Formula & Symmetry & System & Functional & Remark & Result & lab value \\
\hline
Nd$_{2}$Ru$_{3}$Ge$_{5}$ & Ibam, No. 72 & - & DFT (r2SCAN) & - & average Nd Bader charge 1.57 e; average Ru Bader charge -0.68 e; average Ge Bader charge -0.22 e & - \\
Ca$_{5}$MnO$_{6}$ & C2/m, No. 12 & - & DFT (r2SCAN) & - & rigidity modulus 76 GPa; Young's modulus E 190 GPa & - \\
AgCuPO4 & Pbca & - & r2SCAN shifted to the HSE06 gap & - & index of refraction along a at a wavelength of 589 nm 1.93; n$_{b}$(589 nm) 1.96; refractive index for 589 nm light polarised parallel to the c-axis 2.00 & - \\
InAl$_{2}$P$_{3}$ & Cc, No. 9 & P$_{\mathrm{Al}}$ center, site 4a at 0.0 0.42 1 & r2SCAN with HSE06 band edges & - & full width at half maximum of the emission band at 300 K for hole capture at charge +1 0.32 eV & - \\
La4Bi2S9 & Pnma & interstitial H & r2SCAN+rVV10 with HSE06 band edges & - & (+1/-1) charge transition level above the VBM 0.93 eV; (+1/-1) charge transition level below the CBM 0.78 eV & - \\
ScMgCuAu & F-43m, No. 216 & - & DFT (r2SCAN) & - & shortest Mg–Cu distance 2.82 Å; shortest Sc–Au distance 2.82 Å; shortest Sc–Cu distance 2.82 Å & - \\
corundum-type Mg$_{4}$Nb$_{2}$O$_{9}$ & - & - & DFT (r2SCAN) & - & mean atomic volume 10.8 A^3/atom & volume 10.79 Å³/atom (diffraction) \\
BiZrSbO$_{6}$ & P-31c, No. 163 & - & DFT (r2SCAN) & - & Pugh's ratio B/G 2.23; v$_{l}$ 5.74 km s⁻¹; transverse elastic wave velocity v$_{t}$ 3.04 km s⁻¹; average sound velocity 3.40 km s⁻¹; characteristic Debye temperature Θ 421 K; minimum phonon thermal conductivity 1.1 W m⁻¹ K⁻¹ & - \\
zinc-blende aluminium arsenide & - & (V$_{\mathrm{As}}$ + H$_{\mathrm{i}}$) complex & hybrid DFT (HSE06) & - & (+2/0) charge transition level above the VBM 0.88 eV; (+2/0) charge transition level below the CBM 1.21 eV; (0/-1) charge transition level above the VBM 1.82 eV; (0/-1) charge transition level below the CBM 0.28 eV; (-1/-2) charge transition level above the VBM 1.86 eV; (-1/-2) charge transition level below the CBM 0.23 eV & - \\
amorphous ZrO$_{2}$ covered by crystalline NbTi & - & - & DFT (r2SCAN) & a learned potential made the glass & work function of the separated electrode 4.185 eV; unrelaxed work of separation 4.185 J m-2 & - \\
Y$_{10}$Ta$_{4}$O$_{25}$ & Pm, No. 6 & - & hybrid DFT (HSE06) & - & calculated smallest direct band-gap energy E$_{g}$,dir 5.03 eV; calculated band gap including spin-orbit coupling 4.89 eV; calculated lowest direct energy gap with spin–orbit effects 5.00 eV & - \\
MgSnO2F2 & Pca21 & - & DFT (r2SCAN) & - & rigidity modulus 64 GPa; Young's modulus E 165 GPa & - \\
RbZnInI$_{4}$ & P2$_{1}$/m, No. 11 & - & r2SCAN+rVV10 & - & energy above the ground-state hull 17 meV atom⁻¹; cohesive energy E$_{c}$ 2.49 eV/atom; D$_{calc}$ 4.59 g cm⁻³; energy of formation including the spin-orbit interaction -0.911 eV/atom & - \\
CrGaB$_{2}$O$_{6}$ & R-3, No. 148 & - & DFT (PBEsol) & without LO-TO splitting & top zone-centre optical mode 1236 cm-1 & - \\
ordered Cd$_{0.25}$Hg$_{0.75}$S$_{0.25}$Te$_{0.75}$ & Amm2, No. 38 & on the lattice of MgHg3STe3 & PET-OMat-S (machine-learned potential) & - & bulk modulus B$_{0}$ 39 GPa & - \\
Rb$_{2}$Al$_{2}$As$_{2}$O$_{7}$ & P-3m1, No. 164 & - & DFT (r2SCAN) & - & ΔH$_{f}$ -2.32 eV/atom & - \\
YSc$_{3}$O$_{6}$ & P2$_{1}$/m, No. 11 & - & DFT (r2SCAN) & - & single-axis rms displacement u$_{rms}$ (Y, 0 K) 0.034 Å; single-axis rms displacement u$_{rms}$ (Sc, 0 K) 0.040 Å; single-axis rms displacement u$_{rms}$ (O, 0 K) 0.053 Å & - \\
SnSe (stannous selenide) & R3m, No. 160 & - & r2SCAN+rVV10 & - & energy above the ground-state hull 40 meV atom⁻¹; cohesive energy E$_{c}$ 3.52 eV/atom; D$_{calc}$ 6.07 g cm⁻³; energy of formation including the spin-orbit interaction -0.429 eV/atom & SnSe (Pnma): cohesive energy 619 kJ/mol (heats of formation), formation enthalpy -88.7 kJ/mol, or -0.46 eV/atom (298.15 K); SnSe (orthorhombic, Pnma): density 6.179 g/cm³ (300 K) \\
LiGd$_{2}$MoO$_{6}$ & C2/m, No. 12 & - & r2SCAN+U & - & m$_{h}$* along b 2.1 m_0 & - \\
largely disordered WY on amorphous HfO2 with 2 O/nm² between them & - & - & r2SCAN with HSE06 band edges & a learned potential made the glass; doubtful & p-type barrier height 4.523 eV & - \\
Mg$_{2}$Al$_{2}$S$_{5}$ & P-3m1, No. 164 & - & r2SCAN+rVV10 & - & calculated VBM–CBM gap 2.43 eV & - \\
K$_{2}$BiPuSe$_{4}$ & P2/m, No. 10 & - & r2SCAN+rVV10 & - & magnitude of the Pu spin magnetic moment with spin-orbit coupling 4.65 Bohr magnetons; net spin magnetic moment including spin–orbit interaction 4.85 μB per formula unit & - \\
ordered Sr$_{0.8125}$Ca$_{0.1875}$ & Amm2, No. 38 & - & DFT (r2SCAN) & - & average Sr Bader charge 0.27 e; average Ca Bader charge -1.15 e & - \\
Mg$_{4}$Ga$_{8}$BO$_{16}$ & P1, No. 1 & no spin & DFT (r2SCAN) & - & D$_{calc}$ 4.99 g cm⁻³; cohesive energy E$_{c}$ 4.94 eV/atom; electronic density of states at the Fermi level N(E$_{F}$) 0.055 per eV per atom & - \\